Crystal, Symmetry, Case, experiment, Theory, Remark, Result
K2CuTaSe4, #70, p-type transport, -, HSE06 with spin–orbit coupling, -, highest power factor over relaxation time (300 K) 11 ×10¹⁰ W/(m K² s); highest power factor over relaxation time (600 K) 28 ×10¹⁰ W/(m K² s); highest power factor over relaxation time (900 K) 42 ×10¹⁰ W/(m K² s)
Sr3Al2WO9, #164, negative charge carriers (e⁻), -, r²SCAN with spin–orbit coupling, -, highest power factor over relaxation time (300 K) 19 ×10¹⁰ W/(m K² s); highest power factor over relaxation time (600 K) 36 ×10¹⁰ W/(m K² s); highest power factor over relaxation time (900 K) 41 ×10¹⁰ W/(m K² s)
Sc4Pt5, P63/mcm, -, -, r2SCAN meta-GGA, -, colour CIELAB (L*) 79; colour CIELAB (a*) 0.00; colour CIELAB (b*) 2; colour CIELAB (C*) 2
Lu2Si2O7 (lutetium pyrosilicate), #12, -, -, r2SCAN meta-GGA, -, elastic constant (C44) 90.7 GPa; elastic constant (C55) 93.0 GPa; elastic constant (C66) 60.3 GPa; elastic constant (C15) -21.3 GPa; elastic constant (C25) 40.5 GPa; elastic constant (C35) 14.9 GPa
B19 MoRh, -, +2.4% uniaxial deformation along [010], -, HISS, -, lowest optical phonon at the zone centre (negative if imaginary) -119.8 cm⁻¹
LiTl2EuCl6, #14, -, -, r²SCAN+rVV10, -, "electrons per atom (filled shells, Cl 3p) 5.4; band centre from the valence band top (filled shells, Cl 3p) -1.66 eV"
GaSb/AlSb on Al0.75Ga0.25Sb(001), -, -, "the interface of GaSb with AlSb: conduction band offset = 0.487 eV (AlSb's edge is the higher, 300 K), valence band offset = 0.4 eV (GaSb's edge is the higher, superlattice)", HSE06 with spin–orbit coupling, -, electron barrier from the first layer into the second 0.522 eV; hole barrier from the first layer into the second 0.497 eV; theoretical first layer's gap 0.503 eV; theoretical second layer's gap 1.522 eV
Sc5Ru4Sn, #123, -, -, r2SCAN meta-GGA, -, unscreened plasma energy of free electrons 5.12 eV; least unscreened plasma energy over polarisations 2.83 eV; lowest plasmon 11.71 eV; sunlight absorbed by an opaque piece 43 %; daylight through a 10 nm film 28 %; width of hyperbolic range 0.00 eV
hexagonal Mg(10-11)/delafossite CuCrO2(1-102) junction, -, -, -, r²SCAN+rVV10, -, shortest distance across 1.95 Å; interface dipole -0.147 eV
1T-zirconium(IV) sulfide, #164, -, -, DFT-LDA, -, volume 20.8 Å³ per atom
Y2WMoGe2C, #8, "+3% uniaxial deformation along [001], cell otherwise fixed", -, MGGAC, "doubtful: the average over energy may be far from the value at the Fermi level itself, and can even change the other way", density of states within about 0.2 eV of the Fermi level 0.263 states/eV per atom
O3-type sodium ferrite, -, T = 300 K, -, r²SCAN+U, -, lattice thermal conductivity (a) 14 W/(m K); lattice thermal conductivity (b) 14 W/(m K); lattice thermal conductivity (c) 7.4 W/(m K)
CsCdInP2, #12, -, -, DFT (PBEsol), -, lowest optical phonon at the zone centre (negative if imaginary) 37.03 cm⁻¹
Y3Ru2Cd, P4/mmm, on the lattice of Y3Ru2In, -, DFT (PBEsol), -, resistivity from phonons at 300 K (in the basal plane) 14.79 μΩ cm; resistivity from phonons at 300 K (along c) 17.51 μΩ cm; electron-phonon coupling constant λ 0.331; electrons' mean free path at 300 K 9.243 nm
In2CoNiBi2, #160, -, -, MACE-MPA-0 (machine-learned potential), -, lowest optical phonon at the zone centre (negative if imaginary) 63.14 cm⁻¹
La2Ni4AlSn3, #115, -, -, r2SCAN meta-GGA, -, quadrupole coupling size (Al) 4.47 MHz; highest NQR line (Al) 1.34 MHz
Hf3PtAl3Si2, #189, -, -, r2SCAN meta-GGA, -, theoretical band gap 0.00 eV
AuInS, #14, "antisite indium on the sulfur sublattice, at the chemical potential limit most favorable to the defect", -, r²SCAN with HSE06 band edges, further charges may be stable, formation energy with Fermi level at valence band top (charge +3) -0.15 eV; formation energy with Fermi level at valence band top (charge +2) 0.54 eV; formation energy with Fermi level at valence band top (charge +1) 1.34 eV; formation energy with Fermi level at valence band top (charge 0) 2.39 eV; formation energy with Fermi level at valence band top (charge -1) 3.51 eV; formation energy with Fermi level at valence band top (charge -2) 5.05 eV
Ag2CdSiO4, #82, -, -, r²SCAN shifted to the HSE06 gap, -, theoretical onset above band gap 1.60 eV; onset of direct absorption at 10 per μm 4.08 eV; direct absorption at 589 nm 0.00 per μm; efficiency of an ideal solar cell 0.5 μm thick by direct absorption 5.0 %
Sr3H5Cl, #63, -, -, r2SCAN meta-GGA, -, energy above hull 32 meV/atom; cohesive energy 3.06 eV/atom; density 3.29 g/cm³
Ta7Nb9, Pm-3m, -, -, r2SCAN meta-GGA, -, unscreened plasma energy of free electrons 8.29 eV; lowest plasmon 11.24 eV; plasmonic quality −ε1/ε2 at 633 nm 0.25; sunlight absorbed by an opaque piece 31 %; daylight through a 10 nm film 32 %; mean interband ε2 from 800 to 2500 nm 7.9
BeCd3Te4, #8, -, -, AM05, -, formation energy -0.35 eV per atom
VMnFeCo, #216, -, -, r2SCAN meta-GGA, -, mean Bader charge (V) 0.75 e; mean Bader charge (Mn) 0.03 e; mean Bader charge (Fe) -0.20 e; mean Bader charge (Co) -0.57 e
InTiSe2, R-3m, -, -, r2SCAN meta-GGA, -, "electrons per atom (filled shells, In 5s) 1.5; band centre from the Fermi level (filled shells, In 5s) -4.42 eV; electrons per atom (filled shells, In 5p) 1.5; electrons per atom (filled shells, Ti 3d) 2.8; band centre from the Fermi level (filled shells, Ti 3d) -3.03 eV; electrons per atom (filled shells, Se 4p) 4.5"
NaVO2F2, P21, self-trapped hole, -, r2SCAN meta-GGA, -, trapping energy 0.88 eV; level above valence band 2.15 eV; distortion energy 1.27 eV; hopping barrier 0.18 eV
Sr2HfPtO6, #225, external pressure of 10 GPa, -, HSE06+BSE, -, reflectance at 589 nm 14.99 %; refractive index at 589 nm 2.264
YNiAl3, #62, -, -, r2SCAN meta-GGA, -, volume 17.4 Å³ per atom
C13H13N, P21, -, -, r²SCAN+rVV10 shifted to the HSE06 gap, -, refractive index at 589 nm (at 30° from a) 1.62; refractive index at 589 nm (along b) 1.90; refractive index at 589 nm (at 41° from c) 2.17
TiGe2 (titanium digermanide), #180, -, -, PBEsol+SOC, -, density of states within about 0.2 eV of the Fermi level 0.461 states/eV per atom
K3Ba2AmO6, #12, -, -, HSE06 hybrid DFT, -, theoretical least direct gap 2.74 eV
corundum (aluminum oxide), -, -, volume = 8.47 Å³/atom (diffraction), r2SCAN meta-GGA, -, volume 8.5 Å³ per atom
YPt2Au, #139, -, -, r2SCAN meta-GGA, -, volume 18.1 Å³ per atom